First-principles data

We ran DFT (r2SCAN) on Li₂Rh₂Sn₂TiZr [P4̄m2] and found that its calculated least direct gap is 1.48 eV and its calculated band gap with spin-orbit coupling is 1.21 eV.
When amorphous Fe71B22Co7 is calculated with DFT (r2SCAN) (remark: a learned potential made the glass), the density is 7.401 g/cm³, the mean coordination is 12.22, the mean bond length is 2.452 Å and the formation energy is 0.005 eV/atom.
When Ag₂MgS₄Si [P4̄2m] is calculated with PET-OMAD-S (machine-learned potential), the formation energy is -0.6 eV/atom.
We ran r²SCAN+rVV10 on Sb₄SnSr₂ [P4̄m2] and found that its states at the Fermi level is 0.22 per eV per atom.
We ran r²SCAN+rVV10 with HSE06 band edges on R-3m RbLaS2(10-14) on P-4m2 Si3Ge(110) [diamond structure (100)], fit 2 and found that its valence offset (film less substrate) is -2.17 eV and its conduction offset (film less substrate) is 0.430 eV.
We ran PBEsol+DMFT on CFeN₂ [P6̄m2] and found that its largest lasting moment of a d shell in the paramagnet is 3.690 μB and its largest instantaneous moment of a d shell is 3.738 μB.
We ran DFT-PBEsol on the (110) full-Heusler Co₂GaMn surface (film 6.0 angstroms in thickness) and found that its calculated band gap is 0.0 eV. Measurements on bulk Co2GaMn (L2_1 full Heusler, Fm-3m) find a band gap of 0 eV (metallic, no gap).
When Ba5Eu8Zn4O21 [I4/m] is calculated with DFT (r2SCAN), the elastic constant (C11) is 206 GPa, the elastic constant (C12) is 76.0 GPa, the elastic constant (C13) is 70.0 GPa, the elastic constant (C33) is 250 GPa, the elastic constant (C44) is 37.8 GPa and the elastic constant (C66) is 56.0 GPa.